{"compound": "Al3WTi2", "space_group": "P2/m", "method": "DFT-r2SCAN", "cell volume per atom [A^3/atom]": 15.6}
{"compound": "Cu2InYO4", "space_group": "R-3m", "system": "(2+2) SL", "method": "PET-OMat-S (machine-learned potential)", "cell volume per atom [A^3/atom]": 15.0}
{"compound": "SnBa3S4", "space_group": "Pmm2", "system": "P = 8 GPa", "method": "DFT-HSE06", "cell volume per atom [A^3/atom]": 26.0}
{"compound": "Pd9Hf2Sb", "space_group": "P4/mmm", "method": "DFT-r2SCAN", "cell volume per atom [A^3/atom]": 15.9}
{"compound": "AlAu3La3", "space_group": "C2/m", "method": "DFT-r2SCAN", "cell volume per atom [A^3/atom]": 26.1}
{"compound": "Mg2SrN2", "space_group": "P-3m1", "system": "+0.75% [1-100] uniaxial strain", "method": "PET-OMat-S (machine-learned potential)", "cell volume per atom [A^3/atom]": 14.8}
{"compound": "PdTaTe4", "space_group": "Cm", "system": "(100)-plane biaxial strain: -1%", "method": "rev-vdW-DF2", "cell volume per atom [A^3/atom]": 25.9}
{"compound": "Ti3Sc6C7", "space_group": "P-31m", "method": "DFT-r2SCAN", "cell volume per atom [A^3/atom]": 13.5}
{"compound": "Ca2Sb2O7", "space_group": "C2/m", "experiment": "Ca2Sb2O7 (Fd-3m): volume = 12.27 Å³/atom (diffraction)", "method": "PET-OMat-S (machine-learned potential)", "cell volume per atom [A^3/atom]": 16.7}
{"compound": "SnZn2Co4Fe", "space_group": "P4/mmm", "method": "MACE-MPA-0 (machine-learned potential)", "cell volume per atom [A^3/atom]": 12.7}
{"compound": "KCsGe2F6", "space_group": "Pm", "method": "PBE0-1/3+SOC", "cell volume per atom [A^3/atom]": 21.7}
{"compound": "Zn3Mg3Ni4Sr2", "space_group": "Cmmm", "method": "DFT-PBEsol", "cell volume per atom [A^3/atom]": 17.7}
{"compound": "IAtCl2", "space_group": "P-1", "system": "at 1 GPa", "method": "HSE06+D3", "cell volume per atom [A^3/atom]": 34.2}
{"compound": "Hf0.5Ti0.5Si2", "space_group": "Cmcm", "system": "randomly mixed alloy", "method": "DFT-r2SCAN", "cell volume per atom [A^3/atom]": 15.2}